DFT results

According to r2SCAN, Pd₆PtZn in P4/mmm, no. 123 has an interband ε2 (3 eV) of 11 and an interband ε2 (5 eV) of 5.1.
At the r2SCAN level, AgCu₂Pd in Cmmm, no. 65 shows a states at the Fermi level of 0.26 per eV per atom.
According to TASK, Li2MgCdAs2 in P-4m2 has a hole mass (harmonic mean over directions) of 0.304 m_e.
At the r2SCAN level, CrLi₄NbO₁₂Te₂ in P1, no. 1 shows a mean spins with what they induce (Cr) of 3 μB.
According to HSE06 + spin-orbit coupling, holes in Bi4Si3O12 in I-43d has a Seebeck coefficient at 600 K (doping 1e+18 per cm³) of 692 μV/K, a Seebeck coefficient at 600 K (doping 1e+19 per cm³) of 494 μV/K, a Seebeck coefficient at 600 K (doping 1e+20 per cm³) of 298 μV/K and a Seebeck coefficient at 600 K (doping 1e+21 per cm³) of 118 μV/K.
According to rVV10, BaFe₂Se₃ in Pnma, no. 62 has a spin moment of Fe of 2.37 μB. As measured, it has an ordered moment of 2.8 μB (orthorhombic Pnma, powder, for Fe, neutron scattering).
According to r2SCAN, Au₂BaGaSi in P4/nmm, no. 129 has a states at the Fermi level of 0.46 per eV per atom.
According to r2SCAN, Ca₃Mo₂O₉ in Pnma, no. 62 has a hole self-trapping energy of 0.56 eV and a depth of the self-trapped hole's level of 1.30 eV.